Computed values

| compound | space group | functional | result | measured |
|---|---|---|---|---|
| monoclinic MoO(SO4) | P2_1/m, monoclinic | r2SCAN+U | shear modulus 42 GPa; tensile modulus 105 GPa | - |
| In2S3 | C2/m | r2SCAN | shear modulus 30.6 GPa; tensile modulus 75.8 GPa; negative ratio of transverse to axial strain 0.24; ρ 4.66 g/cm^3; K 48.3 GPa; universal anisotropy factor AU 0.17 | In2S3 (I41/amd): density 4.63 g/cm³, bulk modulus 57 GPa (powder, 300 K, synchrotron X-ray diffraction in a diamond anvil cell) |
| rhombohedral BFO | - | r2SCAN+U | shear modulus 45 GPa; tensile modulus 118 GPa | - |
| trigonal CrW2O6 | P3, trigonal | r2SCAN+U | shear modulus 107 GPa; tensile modulus 279 GPa; negative ratio of transverse to axial strain 0.31; ρ 8.74 g/cm^3; K 241 GPa; universal anisotropy factor AU 0.74 | - |